First-principles data

Within DFT (r2SCAN), HfTaNi6 (P-6m2) is found to have a shear elastic modulus of 93.6 GPa, a Young's modulus of 246 GPa, a Poisson's coefficient ν of 0.32, a mass per unit volume of 12 g/cc, an incompressibility K of 223 GPa and a universal anisotropic index of 0.35.
monoclinic CsScTe2 (#15) was studied in DFT (PBEsol), where its direction-averaged hole mass mh (harmonic mean) equals 0.986 m0, its shear modulus (VRH average) equals 4.99 GPa, its E_Hill equals 12.94 GPa, its maximum zone-centre phonon frequency ω_max of the modelled cell equals 310.5 cm^-1, its ν (Hill average) equals 0.297 and its vL (polycrystal) equals 2.037 km/s.
Ba4Ag3Sn (Pmm2) was studied in DFT (r2SCAN), where its shortest Ag–Ag bond length equals 2.90 angstrom, its shortest Ag–Sn bond length equals 2.94 angstrom, its shortest Ba–Ag bond length equals 3.46 angstrom and its shortest Ba–Sn bond length equals 3.52 angstrom.
tetragonal Ti4CoAg (#123) was studied in WC, where its formation enthalpy equals -0.2 eV per atom.
Within DFT (r2SCAN), a neutral Mn vacancy defect in Heusler Rh2MnSn (#225) (manganese-rich environment) is found to have a defect formation energy without geometry optimisation of 1.64 eV and a total magnetic moment change ΔM of -6.7 μB.
Cu4SnP10 (R3m) was studied in DFT (r2SCAN), where its lattice constant a equals 7.274 angstrom, its length of lattice vector c equals 17.76 angstrom, its mass per unit volume equals 4.179 g/cc and its average nearest-neighbour interatomic distance equals 2.236 angstrom.
Within r2SCAN+rVV10, triclinic C38H34N6O2 (#2) is found to have a calculated electronic band gap of 0.6 eV.
monoclinic InAlTe3 (#9) was studied in DFT-LDA, where its formation enthalpy equals -0.3 eV per atom.
An Al interstitial defect in monoclinic ZrO2 (#14) was studied in r2SCAN with HSE06 band edges (remark: further charges may be stable), where its (+3/+2) level relative to the valence band maximum equals 4.19 eV and its (+3/+2) level's depth below the conduction band minimum equals 1.02 eV.
Within DFT-LDA, tetragonal Cs3Ag2I (#123) (remark: doubtful: it relaxed to a cell whose proportions differ from the given one's by over 8%) is found to have a calculated electronic band gap of 0.0 eV.
Within HSEsol, CuFeO2 (C2/m) is found to have a magnetic moment of 0.0 μB/atom. In experiments on CuFeO2 (delafossite, rhombohedral, R-3m), the saturation moment per atom is 1.25 μB (powder, in a saturating field, 8 K, pulsed-field magnetization).
Within DFT (r2SCAN), the (112) surface of Ag8NbP7N16 (P-4) (remark: may be polar) is found to have a surface energy per unit area of 1.6 J m-2.